Task: estimate the r2SCAN+rVV10 result for ScInPb6 (space group Fm-3m).
Answer: density 10.38 g/cm³, energy relative to the most stable decomposition products 82 meV per atom, cohesive energy 3.26 eV atom⁻¹ and DOS at the Fermi level 0.57 per eV per atom

Q: What does r2SCAN+U give for NaCo2O4 (space group P-1)?
A: The E_f is -1.33 eV atom⁻¹.

Q: What does r2SCAN+rVV10 give for orthorhombic RbKAuSb (space group Pmmn)?
A: The density is 5.30 g/cm³, the energy relative to the most stable decomposition products is 6 meV per atom and the cohesive energy is 2.67 eV atom⁻¹.

Experiment gives unstrained CuZn (zhanghengite, Pm-3m) a density of 8.32 g/cm³ (calculated from X-ray cell). Experiment gives unstrained CuZn (β-brass, CsCl type, Pm-3m) a = 2.94 Å (298 K).
Q: What does GGA-PBEsol give for β′-CuZn ((111) in-plane biaxial strain of -1%)?
A: The a-axis length is 2.895 Å, the density is 8.821 g/cm³, the average distance from each atom to its closest neighbor is 2.499 Å, the shortest Zn nearest-neighbour distance is 2.499 Å, the distance from Zn to its farthest first-shell neighbor is 2.533 Å and the relative change in the (111) interplanar spacing is 0.546 %.

Q: What does GGA-PBEsol give for hexagonal KZnAs (space group P6_3/mmc) (remark: without LO-TO splitting)?
A: The highest optical phonon frequency at Γ is 243 cm^-1.

Q: What does GGA-PBEsol give for rhombohedral GaAlP2 (space group R3m)?
A: The volume per atom is 20.3 Å3/atom.

Q: What does GGA-PBEsol give for cubic Lu3ZnC (space group Pm-3m)?
A: The volume per atom is 20.4 Å3/atom.

Q: What does r²SCAN give for Cs2ZnF4 (space group I4/mmm)?
A: The calculated E_gap is 5.41 eV.

Q: What does r2SCAN+rVV10 give for TlAgTe2 (space group I-42d)?
A: The density is 6.82 g/cm³, the energy relative to the most stable decomposition products is 70 meV per atom, the cohesive energy is 2.75 eV atom⁻¹ and the DOS at the Fermi level is 0.01 per eV per atom.

Task: estimate the r²SCAN result for rhombohedral BaCeCl6 (space group R-3).
Answer: net magnetization 0.00 Bohr magnetons per atom

Task: estimate the AM05 result for rock-salt CaSe (space group Fm-3m).
Answer: hole effective mass mh* harmonically averaged over directions 0.384 m₀

Q: What does r²SCAN give for trigonal La2BiAl3O9 (space group P-3m1) (remark: doubtful)?
A: The hole effective mass mh* harmonically averaged over directions is 1.341 m₀.

In experiments on SbO2 (phase not stated), the formation enthalpy is -113.5 kcal/mol (298 K).
Q: What does HSE06 give for beta-SbO2 (space group C2/c)?
A: The E_f is -1.34 eV atom⁻¹.

Q: What does r²SCAN give for NaSr2ReO6 (space group I4/m)?
A: The calculated Kane parameter Ep for the transition across the lowest direct bandgap is 0.00 eV.

Task: estimate the BEEF-vdW result for LaPtGa (space group Pnma).
Answer: density 10.01 g/cm³ and DOS at the Fermi level 0.55 per eV per atom

Task: estimate the r²SCAN result for monoclinic CsAsO2 (space group Pc).
Answer: density 4.34 g/cm³, energy relative to the most stable decomposition products 8 meV per atom and cohesive energy 3.92 eV atom⁻¹

Task: estimate the r2SCAN+rVV10 result for orthorhombic Na2PdP2O7 (space group Imm2).
Answer: density 3.68 g/cm³, energy relative to the most stable decomposition products 92 meV per atom and cohesive energy 4.86 eV atom⁻¹

Task: estimate the LAK result for triclinic Na2BiSbO4 (space group P1).
Answer: hole effective mass mh* harmonically averaged over directions 1.251 m₀

Task: estimate the r²SCAN result for Li2AuAs (space group P63/mmc).
Answer: E_f -0.63 eV atom⁻¹

Q: What does r2SCAN+rVV10 give for orthorhombic LaCuGeTe2Se (space group Cmcm)?
A: The net magnetization is 0.00 Bohr magnetons per atom.

Task: estimate the LDA result for rhombohedral YTlSe2 (space group R-3m).
Answer: volume per atom 26.7 Å3/atom

Q: What does r²SCAN give for cubic MnV3N4 (space group Pm-3m)?
A: The volume per atom is 9.0 Å3/atom.

In the lab, CrB (Cmcm) shows a volume of 8.55 Å³/atom (diffraction).
Task: estimate the GGA-PBEsol result for tetragonal CrB (space group I4_1/amd).
Answer: volume per atom 8.1 Å3/atom

Task: estimate the r2SCAN+rVV10 result for monoclinic AgCO2 (space group P2_1/c).
Answer: calculated Eg^dir 2.73 eV

Q: What does r²SCAN give for CoFe2V3O8 (space group R-3m)?
A: The density is 5.13 g/cm³, the energy relative to the most stable decomposition products is 21 meV per atom, the cohesive energy is 5.74 eV atom⁻¹ and the DOS at the Fermi level is 0.14 per eV per atom.

Q: What does HSEsol give for tetragonal Cu2MgSiTe4 (space group I-4)?
A: The volume per atom is 27.2 Å3/atom.

Q: What does GGA-PBEsol give for rhombohedral ScInN2 (space group R3m) ((0001) in-plane biaxial strain of -1.6%)?
A: The volume per atom is 14.5 Å3/atom.

Task: estimate the LDA result for orthorhombic Li10Hg2S7 (space group Fmm2).
Answer: calculated E_gap 2.36 eV

In the lab, TiP (phase not stated) shows a density of 4.08 g/cm³ (hexagonal).
Q: What does r²SCAN give for cubic TiP (space group Fm-3m) (spin polarisation off)?
A: The density is 4.23 g/cm³, the cohesive energy is 5.25 eV atom⁻¹ and the DOS at the Fermi level is 0.635 per eV per atom.

Task: estimate the HSE06+D3 result for monoclinic BiBO3 (space group P2/c).
Answer: calculated E_gap 3.82 eV

Q: What does PBEsol+D3 give for cubic CsAu (space group Pm-3m) (-2.4% uniaxial deformation along [001])?
A: The calculated minimum direct band gap is 1.131 eV.

Q: What does r2SCAN+rVV10, for the best-conducting or the mean polarisation give for orthorhombic CaPtN (space group Pmmm) (remark: above a zero of ε1 at 3.63 eV that is too damped to count)?
A: The lowest plasmon energy (best-conducting or mean polarization) is 14.67 eV.